First-principles data

Compound & Space group & experiment & Functional & Cell volume per atom [Å³ per atom] \\
\hline
NbMo & Cmm2 & - & r2SCAN & 16.7 \\
zinc-blende InP & F4̄3m & volume = 25.03 Å³/atom (diffraction) & r2SCAN & 25.7 \\
NaInSe₂ & R3̄m & volume = 23.79 Å³/atom (diffraction) & PBEsol & 23.8 \\
Mn(ClO₄)₂ & R3̄ & - & r²SCAN+U & 14.1 \\
CePd2Al7 & Cmmm & - & r2SCAN & 17.7 \\
Ni₃SnP₆ & C2/c & - & r2SCAN & 16.9 \\
ordered BeTe₀.₅Se₀.₅ & P4̄m2 & - & GFN1-xTB (tight binding) & 19.3 \\
KVBr₆ & I4̄ & - & r²SCAN+rVV10 & 30.9 \\
Ba₄ZrB₉N₉F₁₂ & C2 & - & r2SCAN & 13.0 \\
ordered ZnSe₀.₅Te₀.₅ & R3m & - & Stillinger-Weber (force field) & 25.6 \\
PrB₂C₂ & P4/mbm & volume = 11.07 Å³/atom (diffraction) & r2SCAN & 11.3 \\
PbMnO3 & R-3 & - & r²SCAN+U+rVV10 & 14.7 \\
ScBiSb2Te6 & Pm & - & MACE-MPA-0+D3(BJ) (machine-learned potential) & 31.6 \\
Lu₄Os₇Ge₆ & Im3̄m & - & r2SCAN & 16.5 \\
chalcopyrite-type ZnGeP₂ & - & volume = 20.05 Å³/atom (diffraction) & r2SCAN & 19.9 \\
Li₂MgCl₄ & Imma & - & r2SCAN & 20.2 \\